## tetragonal Fe2B (space group I4/mcm, #140), under 16 GPa
r²SCAN results
volume per atom: 9 Å^3/atom
experiment: Fe2B (I4/mcm) at ambient pressure: volume 9.24 Å³/atom (diffraction)

## Rb2KGdI6 (space group C2, #5)
r2SCAN+rVV10 results
me* (DOS): 25 m0
conduction band effective density of states Nc at 300 K: 3.2e+21 cm⁻³
spacing of the two lowest conduction bands in the spin channel of the CBM: 0.04 eV
energy separation to the opposite-spin conduction band minimum: 0.89 eV
hole effective mass: 1.9 m0
DOS effective mass m*_DOS (holes): 1.5 m0

## Ba3Si2As4 (space group C2/c, #15), temperature: 600 K
r2SCAN+rVV10 results
median mean free path of heat-carrying phonons: 10 nm
median speed of heat-carrying phonons: 1.8 km s⁻¹
median τ of heat-carrying phonons: 4.6 ps

## AsSb2S4 (space group R-3m, #166)
TM results
remark: doubtful: it includes the strain energy of another functional's geometry
ΔEf: -0.1 eV per atom

## La2Ru3Si5 (space group P4/mnc, #128)
r²SCAN results
mean Bader atomic volume of lanthanum: 20.3 Å3
mean Bader atomic volume of ruthenium: 18.5 Å3
mean Bader atomic volume of silicon: 15.4 Å3

## Cd2TeS (space group R3m), holes
HSE06 + spin-orbit coupling results
thermoelectric power at 600 K and a carrier density of 1e+18 cm⁻³: 501 μV/K
thermoelectric power at 600 K and a carrier density of 1e+19 cm⁻³: 311 μV/K
thermoelectric power at 600 K and a carrier density of 1e+20 cm⁻³: 136 μV/K
thermoelectric power at 600 K and a carrier density of 1e+21 cm⁻³: 38 μV/K

## C5H5NOS (space group Pna21, #33)
r2SCAN+rVV10 results
absolute value of eQV_zz/h at the nitrogen nucleus: 4.11 MHz
highest zero-field quadrupole resonance frequency of the N nuclei: 3.19 MHz
principal component of the electric field gradient at the sulfur site: 14.7 ×10²¹ V/m²
quadrupole asymmetry parameter for sulfur: 0.38
absolute value of eQV_zz/h at the sulfur nucleus: 24.6 MHz
highest zero-field quadrupole resonance frequency of the S nuclei: 12.6 MHz

## PtIn7As8S32 (space group C2, #5)
r2SCAN+rVV10 results
shear modulus μ: 12 GPa
Young's modulus of elasticity: 31 GPa

## TiCu2Al/c-BN(001) interface
r2SCAN with HSE06 band edges results
remark: this method failed its lab check
n-type barrier height: 3.48 eV
p-type barrier height: 2.30 eV

## ScHfCoSi2 (space group C2/m, #12)
r²SCAN results
volume per atom: 16 Å^3/atom

## InSc2BSb4 (space group P-4m2, #115)
GGA-PBEsol results
ΔEf: 0.1 eV per atom

## La5B2N6 (space group C2/m)
r²SCAN results
elastic tensor component C44: 62.5 GPa
elastic tensor component C55: 86.6 GPa
elastic tensor component C66: 61.8 GPa
elastic tensor component C15: -4.3 GPa
elastic tensor component C25: -1.5 GPa
elastic tensor component C35: 13.8 GPa